Computed values

We ran r2SCAN meta-GGA on NaScF4 (#125) and found that its volume is 11.6 Å³ per atom. Experiment gives NaScF4 (P31) a volume of 12.50 Å³/atom (293 K, diffraction). When LiMnPdF6 (#102) is calculated with r2SCAN meta-GGA, the volume is 12.1 Å³ per atom. We ran r2SCAN+rVV10 on Li3Y4Ir2I6 (#6) and found that its volume is 28.3 Å³ per atom. We ran r2SCAN+rVV10 on Sn2Sb2Te2Se3 (#164) and found that its volume is 29.1 Å³ per atom. When Mn3C (#82) (treated as non-magnetic) is calculated with r2SCAN meta-GGA, the volume is 8.8 Å³ per atom. When Ta5S8 (#10) (treated as non-magnetic) is calculated with r2SCAN+rVV10, the volume is 17.9 Å³ per atom. When ordered Ga0.5Al0.5N (#156) is calculated with DFT (PBEsol), the volume is 10.9 Å³ per atom. We ran r2SCAN meta-GGA on Sc3YN (#221) and found that its volume is 20.0 Å³ per atom. When rhombohedral KNbO3 (#160) (-2.25% (0001) biaxial strain) is calculated with DFT (PBEsol), the volume is 12.5 Å³ per atom. As measured, unstrained KNbO3 (P4mm) has a volume of 12.98 Å³/atom (diffraction). When YZr2SbO4 (#123) is calculated with r2SCAN meta-GGA, the volume is 15.0 Å³ per atom. We ran revPBE on cubic LuH2 and found that its volume is 10.7 Å³ per atom. Experimentally, it has a volume of 10.62 Å³/atom (diffraction). We ran r2SCAN+rVV10 on Li3YI6 (#157) and found that its volume is 36.2 Å³ per atom. When Ca2NiWO6 (P21/c) is calculated with r2SCAN meta-GGA, the volume is 11.4 Å³ per atom. In experiments on Ca2NiWO6 (P21/c), the volume is 11.50 Å³/atom (diffraction). We ran HSE06 hybrid DFT on calcite LuBO3 (#167) and found that its volume is 11.4 Å³ per atom. Measurements on it find a volume of 11.31 Å³/atom (diffraction). When AgBeAlO3 (#160) is calculated with r2SCAN meta-GGA, the volume is 9.6 Å³ per atom. When La2Au (#189) is calculated with r2SCAN meta-GGA, the volume is 29.9 Å³ per atom. When CsSrPSe2S2 (Pnma) is calculated with r2SCAN+rVV10, the volume is 28.4 Å³ per atom. When ordered KMgSb0.75P0.25 (#107) is calculated with PET-OMAD-S (machine-learned potential), the volume is 29.6 Å³ per atom. When BN (F-43m) (-1.2% uniaxial strain along [110]) is calculated with TPSS, the volume is 5.9 Å³ per atom. When unstrained BN (F-43m) is measured, the volume is 5.91 Å³/atom (diffraction). We ran r2SCAN+rVV10 on CaPt2P2 (I4/mmm) and found that its volume is 16.8 Å³ per atom. When NaCl-type YbS is calculated with r2SCAN meta-GGA, the volume is 21.5 Å³ per atom. Experimentally, it has a volume of 22.87 Å³/atom (diffraction). We ran r2SCAN meta-GGA on Ag2CoO2 (#164) and found that its volume is 12.2 Å³ per atom. We ran r2SCAN meta-GGA on SrInGaO4 (#62) and found that its volume is 15.0 Å³ per atom. When SrAg2Si2 (I4/mmm) is calculated with DFT-LDA, the volume is 19.0 Å³ per atom. Experimentally, it has a volume of 20.11 Å³/atom (diffraction). We ran r2SCAN meta-GGA on Ta2V2GaAl (Cmcm) and found that its volume is 15.2 Å³ per atom. When B2 RuGa (#221) is calculated with DFT (PBEsol), the volume is 13.4 Å³ per atom. In experiments on it, the volume is 13.64 Å³/atom (diffraction). When Cd2GeO4 (I-42d) is calculated with r2SCAN meta-GGA, the volume is 14.4 Å³ per atom. When Cd2GeO4 (Pnma) is measured, the volume is 13.54 Å³/atom (diffraction). We ran DFT-LDA on VSe2 (#164) and found that its volume is 18.1 Å³ per atom. When In2GaN3 (#164) is calculated with PET-OMAD-S (machine-learned potential), the volume is 11.5 Å³ per atom. When CsKCdPb (#11) is calculated with r2SCAN+rVV10, the volume is 41.5 Å³ per atom. We ran r2SCAN+rVV10 on TiOSe (#129) and found that its volume is 15.1 Å³ per atom. We ran r2SCAN meta-GGA on Ti3Tc3BP2 (#189) and found that its volume is 12.9 Å³ per atom.